First-principles data

* Zr3ScN (Pm-3m, cubic): DFT-r2SCAN interband ε2 at 3 eV 19, interband ε2 at 5 eV 6.0
* GeO2 (I4_1/amd, tetragonal): DFT-HSE06 calculated minimum direct band gap 5.16 eV, calculated band gap including spin-orbit coupling 4.48 eV [expt.: GeO2 (rutile, P42/mnm): band gap 4.68 eV, band gap 4.6 eV (single crystal, spectroscopic ellipsometry)]
* Cu2BeSiS4 (I-42m, tetragonal), +3% biaxial strain in the (100) plane: HSE03 calculated band gap 2.42 eV
* Rh6SrGe3Si (P-6m2, hexagonal): DFT-r2SCAN Sr 4d partial density of states at the Fermi level per eV per Sr atom 0.20, Rh 4d partial density of states at the Fermi level per eV per Rh atom 0.54, Ge 4s partial density of states at the Fermi level per eV per Ge atom 0.039, Ge 4p partial density of states at the Fermi level per eV per Ge atom 0.15, Si 3p partial density of states at the Fermi level per eV per Si atom 0.11